First-principles data

Formula & Space group & Case & observed & Method & Bulk elastic modulus [GPa] \\
\hline
Sc2MoO6 & P42/mnm & - & - & r2SCAN & 196 \\
Ga12O17S & Cm & - & - & r2SCAN & 178 \\
Al$_{3}$Fe$_{4}$B$_{2}$ & P4/mmm, tetragonal & - & - & r2SCAN & 188 \\
Cu3AsTe4 & I-42m & - & - & r2SCAN & 57 \\
AgCu2Al2 & P4/mbm & - & - & PET-MAD-S 1.6 (machine-learned potential) & 106 \\
ordered HgS$_{0.2}$Se$_{0.2}$Te$_{0.6}$ & R3m & - & - & Stillinger-Weber (force field) & 48 \\
Ru$_{5}$WSc$_{2}$Si$_{2}$ & P4/mbm, tetragonal & - & - & r2SCAN & 228 \\
Pd$_{2}$RhFe & P4/mmm, tetragonal & on the lattice of FeRhNi2 & - & r2SCAN & 455 \\
HfB2O5 & P21/c & - & bulk modulus 223 GPa (single crystal, synchrotron single-crystal X-ray diffraction in a diamond anvil cell) & r2SCAN+D3 & 243 \\
GaIrTiMg & F$\bar{4}$3m, cubic & - & - & r2SCAN & 162 \\
CuCr4VSe8 & F-43m & - & - & r2SCAN & 79 \\
Sn$_{2}$IrY & Cmcm, orthorhombic & - & - & r2SCAN & 106 \\
Sn$_{8}$PdSr$_{2}$ & P4/mmm, tetragonal & - & - & r2SCAN & 52 \\
SnSO$_{4}$F$_{2}$ & P2$_{1}$/c, monoclinic & - & - & r2SCAN+rVV10 & 33 \\
La6SnAs2Te3 & C2/m & - & - & r2SCAN+rVV10 & 61 \\
IrCoTi$_{2}$ & P4/mmm, tetragonal & - & - & r2SCAN & 204 \\
Zn$_{4}$PdRh & C2/m, monoclinic & - & - & r2SCAN & 147 \\
Zr$_{2}$Hf$_{2}$O & P$\bar{3}$m1, trigonal & - & - & r2SCAN & 133 \\
chalcopyrite CuGaTe2 & I-42d & - & bulk modulus 44 GPa (chalcopyrite) & PBEsol, Reuss's bound at 300 K, on the crystal relaxed again in that & 54 \\
CaKAs & P4/nmm, tetragonal & - & - & PET-MAD-S 1.6 (machine-learned potential) & 24 \\
Zn$_{7}$Pt$_{4}$La$_{3}$ & C2/m, monoclinic & - & - & r2SCAN & 98 \\
Be3Mn4Si3O12S & P-43n & - & bulk modulus 111 GPa (helvite, single crystal, single-crystal compression) & r2SCAN+U & 121 \\
Ti$_{2}$HfTe$_{6}$ & P$\bar{3}$1m, trigonal & - & - & r2SCAN+rVV10 & 30 \\
GaZnCu$_{4}$TiSc & P4/mmm, tetragonal & - & - & r2SCAN & 131 \\